Crystal  Symmetry  System  Functional  Remark  Magnetic moment [μB per atom]  observed
Ba2NiO6Re  Fm-3m, no. 225  -  LDA  -  0.17  saturation moment per atom 0.1 μB
N3Ti2Zr2  C2/m, no. 12  -  r2SCAN  -  0.00  -
BNaO4Si  Pca2_1, no. 29  -  r2SCAN  -  0.00  -
InMn4Zr  F-43m, no. 216  moments at tetrahedral angles  LDA  -  0.00  -
Ce2K3S6V  C2/m, no. 12  -  r²SCAN+rVV10  -  0.33  -
BiIn2P  I-42d, no. 122  -  r²SCAN+rVV10  -  0.00  -
BiTiZr2  I4/mcm, no. 140  -  r2SCAN  -  0.00  -
LaScZn3  Cmcm, no. 63  -  r2SCAN  -  0.10  -
Ba2BiO6Os  R-3, no. 148  uniaxial strain ε = -0.75% along [1-100]  B3LYP  not the ground state  0.30  -
Co2NiRu  Cm, no. 8  at a pressure of 8 GPa  r2SCAN  -  1.20  -
MnIrPt14  Amm2  -  r2SCAN  -  0.00  -
cristobalite-type NOP  I2_12_12_1, no. 24  -  HSE06  -  0.00  -
Ba2MoNpO6  I4/m, no. 87  -  r²SCAN+U  -  0.00  -
F7NpRb2  C2/c, no. 15  -  r2SCAN  -  0.20  -
La4PtTe3  Cmmm, no. 65  -  HSE06  -  0.00  -
AgIrCl6  C2  -  r²SCAN+rVV10  -  0.00  -
GeHfMn  Pnma, no. 62  -  r2SCAN  -  0.00  -
Co5Mn  Cmmm, no. 65  -  r2SCAN  -  2.15  -
Co4Cu3O12Zn  Im-3, no. 204  -  r²SCAN+U  -  0.02  -
Ca2C3H3Br4  P-3, no. 147  -  r2SCAN  -  0.00  -
CoNiRhTi  Pmmm, no. 47  -  r²SCAN+rVV10  -  0.41  -
Ta3VO8  Cm  -  r2SCAN  -  0.00  -
Cd2Fe3Si  R-3m, no. 166  -  WC  -  1.02  -
Fe14GeW  Cmmm, no. 65  -  r2SCAN  -  2.17  -